Calculated properties

| Compound | Symmetry | System | Theory | Remark | Result | lab value |
|---|---|---|---|---|---|---|
| YNaO2 | R-3m, #166 | - | PET-OMAD-S (machine-learned potential) | - | compression modulus 85 GPa | - |
| AgHgAsTe3 | Cc | - | r2SCAN+rVV10 | - | calculated band gap 0.72 eV | - |
| tetragonal MoGe2 | - | - | GGA-PBEsol | doubtful: it includes the strain energy of another functional's geometry | ΔE_f -0.23 eV atom⁻¹ | - |
| BaHgO2 | P63/mmc | - | r2SCAN meta-GGA | - | ρ_calc 6.54 g/cm^3; decomposition energy ΔE_d (compound minus competing phases) 21 meV/atom; energy of cohesion 3.80 eV atom⁻¹ | - |
| SnPtO2 | R-3m, #166 | - | GGA-PBEsol | - | C33 304.4 GPa; C44 17.58 GPa; polarization-averaged intraband plasma energy 4.508 eV; intraband plasma frequency ω_p (E ∥ ab) 5.235 eV; Drude plasma energy ħω_p along the c axis 2.484 eV; direction-averaged ρλ 14.05 10⁻¹⁶ Ω m² | - |
| Ba2Sr3O5 | I4/mmm | - | r2SCAN+rVV10 | - | ρ_calc 5.49 g/cm^3; decomposition energy ΔE_d (compound minus competing phases) 29 meV/atom; energy of cohesion 5.38 eV atom⁻¹ | - |
| Cu | - | under 4.5 GPa | MEAM (force field) | - | V/N 11.5 A^3/atom | Cu (Fm-3m) at ambient pressure: volume 11.50 Å³/atom (diffraction) |
| AlRbO2 | Fd-3m, #227 | - | r2SCAN, of the electrons alone, at long wavelengths | - | n 1.630; birefringence δ 0.000 | - |
| CsZnSb | P63/mmc | - | HSEsol | - | V/N 35.3 A^3/atom | - |
| MgVO2 | I41/amd | start: r²SCAN | spin-polarised G0W0@r2SCAN (with PBE+U's spin-orbit coupling added) | - | E_g (r²SCAN+G₀W₀+SOC) 2.63 eV; splitting between majority- and minority-spin CBMs in r²SCAN-based G0W0 with spin-orbit interaction 0.00 eV; position of the lowest empty d state relative to the CBM from r²SCAN-based G₀W₀ with spin-orbit coupling 0.69 eV | - |
| TcCl4 | Cmce | - | r2SCAN+rVV10 | - | ρ_calc 3.48 g/cm^3; energy of cohesion 3.36 eV atom⁻¹ | TcCl4 (Pbca): density 3.3 g/cm³ |
| HfSiC2 | R3m, #160 | +1% uniaxial strain parallel to [0001] | r2SCAN meta-GGA | - | lattice parameter a 3.291 Å; c-axis lattice parameter 16.84 Å; ρ_calc 7.271 g/cm^3; average nearest-neighbour interatomic distance 1.972 Å; d_min(Hf–first shell) 2.099 Å; longest Hf bond length in the first coordination shell 2.231 Å | - |
| Ca3ZnN4 | P4/mmm | - | r2SCAN meta-GGA | - | largest atomic magnetic moment 0.26 μB; saturation magnetic polarisation J_s 0.00 T; spin polarization ratio at the Fermi energy (absolute value) 0.0 %; E(lowest non-FM order) − E(FM) -45 meV per magnetic atom | - |
| ScZnGa2 | P4/mmm | - | r2SCAN meta-GGA | - | total magnetic moment per atom 0.00 μB per atom | - |
| K2Zn2AlAs3 | P3m1 | - | r2SCAN meta-GGA | - | decomposition energy ΔE_d (compound minus competing phases) -3 meV/atom | - |
| GaAuCl4 | I4/mcm, #140 | - | HSE06 hybrid DFT | - | calculated band gap 0.75 eV | - |
| Si4BiAs5 | P-3m1, #164 | - | HSE06 hybrid DFT | - | calculated direct band gap 1.38 eV | - |
| ordered Si0.5Ge0.5 | P-3m1, #164 | ε_biax = +2% in the (0001) plane | r2SCAN meta-GGA | - | perpendicular strain ε_⊥ along the (0001) normal -0.484 % | - |
| InRbBr2 | P4/nmm, #129 | - | r2SCAN+rVV10 | - | decomposition energy ΔE_d (compound minus competing phases) 39 meV/atom | - |
| CdLi2Cl4 | R-3m, #166 | (0001) surface plane | r2SCAN+rVV10 | - | surface semi-local DFT ionization potential (IP) 7.59 eV; surface electron affinity (semilocal DFT) 4.33 eV | - |
| TaHgS2 | P63/mmc, #194 | - | r2SCAN+rVV10 | - | ρ_calc 8.64 g/cm^3; decomposition energy ΔE_d (compound minus competing phases) 27 meV/atom; energy of cohesion 4.71 eV atom⁻¹; Fermi-level density of states 0.57 per eV per atom | - |
| Os7U4Ge6 | Im-3m, #229 | - | GGA-PBE | - | total magnetic moment per atom 0.20 μB per atom | - |
| SnCdSeCl2 | Cmcm, #63 | - | G0W0 with the Bethe-Salpeter equation (from r2SCAN) | - | calculated E_g^opt (G0W0+BSE) 3.38 eV; lowest direct excitonic transition energy from G₀W₀ and the Bethe–Salpeter equation 3.42 eV; calculated electron–hole binding energy counted in the optical gap E_opt 0.23 eV | - |
| FeKAs2 | Cm, #8 | - | r2SCAN meta-GGA | - | ρ_calc 4.19 g/cm^3; energy of cohesion 3.18 eV atom⁻¹; Fermi-level density of states 0.21 per eV per atom | - |